First-principles data

| crystal | space group | system | measured | theory | remark | result |
|---|---|---|---|---|---|---|
| non-crystalline InGaZnO₄ | - | Re_In, arithmetic mean over sites | - | HSE06 | this method missed its lab check; a learned potential made the glass; only 3 of 6 sites gave a value | vertical charge transition level above the VBM, charge 0 to +1 1.33 eV; vertical defect level below Ec, charge state 0 to +1 1.42 eV |
| PdVF6 | P-1 | at 600 K | - | r2SCAN+U | - | κL,a 2.5 W m-1 K-1; κph ∥ b 2.5 W m-1 K-1; κph ∥ c 3.0 W m-1 K-1 |
| tetragonal ScNiGa5 | P4/mmm | - | - | r2SCAN | - | minimum nickel–gallium bond distance d_min 2.45 Å; smallest gallium–gallium separation d_min 2.61 Å; minimum scandium–gallium bond distance d_min 2.84 Å |
| monoclinic FeNbTe2 | P21/c | - | - | r2SCAN+rVV10 | - | density of electronic states at εF 0.27 per eV per atom |
| orthorhombic Hf6RuZn5 | Cmmm | - | - | r2SCAN | - | Hf 5d partial density of states at the Fermi level per eV per Hf atom 0.29; Ru 4d partial density of states at the Fermi level per eV per Ru atom 0.26; Zn 3d partial density of states at the Fermi level per eV per Zn atom 0.005 |
| monoclinic Sn6Se5S | C2/m | - | - | r2SCAN+rVV10 | metallic, and in good metals electrons carry most of the heat | ratio of bulk modulus to shear modulus 1.73; longitudinal wave speed cL 4.07 km/s; speed of sound (transverse waves) 2.32 km/s; Debye sound velocity vD 2.58 km/s; Debye temperature (ΘD) 258 K; amorphous limit of the lattice thermal conductivity 0.55 W m-1 K-1 |
| hexagonal CeNiZn | P-62m | - | - | r2SCAN | - | magnetization 0.095 T; spin polarisation at the Fermi level 20 % |
| SiO2 | Fd-3m | - | SiO2 (quartz, P3121): band gap = 9.0 eV (approximate) | GW (G₀W₀@r2SCAN) | - | computed electronic band gap 9.31 eV |
| amorphous Si36H27B21N16 at 2.413 g/cm³ | - | - | - | r2SCAN+rVV10 | a learned potential made the glass | vibrational specific heat (harmonic, T = 500 K) 1.19 J/(g K); vibrational specific heat (harmonic, T = 600 K) 1.29 J/(g K) |
| orthorhombic Ag2Zn4Al5 | Pbam | - | - | r2SCAN | - | width of the photon-energy range with hyperbolic dispersion 0.00 eV; mean imaginary dielectric constant ε₂ due to interband transitions at wavelengths of 800 to 2500 nm 97 |
| SnGeSi6 | R3m | - | - | AM05 | - | mean atomic volume 22.2 Å^3/atom |
| monoclinic Ga4SnSe7 | Pc | on the r2SCAN+rVV10 structure | band gap = 2.55 eV (monoclinic, single crystal) | HSE06 | - | computed electronic band gap 2.61 eV |
| triclinic C16H20N8O8Zn | P-1 | - | - | r2SCAN+rVV10 | - | electron band mass 6.10 mₑ |
| A15-type V3Ge | - | - | C11 = 291.4 GPa (A15, single crystal, 298 K), C12 = 104.2 GPa (single crystal, 300 K, ultrasonic pulse technique) | vdW-DF2 | - | polycrystalline shear modulus G 36.7 GPa; polycrystalline Young's modulus E 102 GPa; ν (polycrystalline) 0.393; elastic constant C11 218 GPa; elastic constant C12 131 GPa; elastic constant C13 131 GPa |
| rhombohedral lithium hexafluorophosphate | R-3 | - | - | r2SCAN | - | electron DOS effective mass 0.78 mₑ; electron effective density of states (Nc) at 300 K 1.7e+19 per cm³; ΔE to next CB 3.75 eV; hole eff. mass 27 mₑ; ΔE(VB1–VB2) 0.00 eV |
| trigonal NbV2Se2S4 | P3m1 | - | - | r2SCAN+rVV10 | - | Drude plasma frequency 0.93 eV; root mean square (RMS) electron velocity on the Fermi surface 1.93 ×10⁵ m/s; ρλ 115 ×10⁻¹⁶ Ω m²; smallest principal plasma frequency 0.17 eV; maximum plasma frequency 1.14 eV; ρ0λ along the best axis 77.2 ×10⁻¹⁶ Ω m² |